Calculated properties

Formula & Symmetry & System & observed & Theory & Remark & Magnetic moment [μB/atom] \\
\hline
KZnPuSe$_3$ & Cmcm, orthorhombic & - & - & r²SCAN+rVV10 & - & 0.8 \\
LaNi$_2$Rh & R$\bar{3}$m, rhombohedral & - & - & r²SCAN & - & 0.2 \\
Y$_2$Co$_{12}$P$_7$ & P$\bar{6}$, hexagonal & - & saturation moment per atom = 0.1762 μB (powder, 1.4 K, pulsed-field magnetisation up to 56 T) & r²SCAN & - & 0.4 \\
TiCoRhSn & F$\bar{4}$3m, cubic & - & - & r²SCAN & - & 0.5 \\
MnCo2As & Fm-3m & - & - & r²SCAN & - & 1.5 \\
BiGeTe$_4$ & P$\bar{3}$m1, trigonal & - & - & r²SCAN & - & 0.0 \\
Na$_4$MnO$_4$ & P$\bar{1}$, triclinic & - & - & r²SCAN & the magnetic order is undecided & 0.3 \\
FeRu$_5$Si$_4$ & P4/mmm, tetragonal & - & - & AM05 & not the ground state & 0.4 \\
VNi & Pmma, orthorhombic & - & - & r²SCAN & - & 0.0 \\
Nb2WMo & Fm-3m & - & - & r²SCAN & - & 0.0 \\
SrCu$_3$Ti$_4$O$_{12}$ & Im$\bar{3}$, cubic & - & - & r²SCAN & - & 0.0 \\
Cu$_2$ZnMnS$_4$ & I$\bar{4}$2m, tetragonal & - & - & r²SCAN & - & 0.4 \\
CsRuP$_2$O$_7$ & C2, monoclinic & - & - & r²SCAN & - & 0.1 \\
UO$_2$Br & Cmcm, orthorhombic & [100] axis strained by +2.4%, remaining dimensions unchanged & - & HSE06+D3(BJ) & - & 0.2 \\
Na$_3$CoSn$_3$S$_8$ & R$\bar{3}$m, rhombohedral & - & - & r²SCAN & - & 0.0 \\
Pb$_3$EuCl$_8$ & R$\bar{3}$m, rhombohedral & - & - & r²SCAN+rVV10 & - & 0.6 \\
KNdZnTe3 & Cmcm & - & - & r²SCAN & 4f moments left out & 0.0 \\
Fe4Pt6CoNi & P4/mmm & 1 + 1 superlattice & - & HSE06 & - & 1.6 \\
Ag$_3$SbF$_{12}$ & P$\bar{1}$, triclinic & - & - & r²SCAN & - & 0.0 \\
WNi$_3$P$_4$ & P$\bar{6}$m2, hexagonal & - & - & r²SCAN+rVV10 & - & 0.0 \\
Fe$_2$Ni$_3$Cu & P4/mmm, tetragonal & - & - & OFR2 & - & 1.1 \\
Co2SiO4 & Fd-3m & - & - & r²SCAN+U & the magnetic order is undecided & 0.9 \\
MnFeSc2O6 & Pmn21 & - & - & r²SCAN+U & the magnetic order is undecided & 0.0 \\
MnPt$_7$ & I4/mmm, tetragonal & - & - & PBEsol & - & 0.6 \\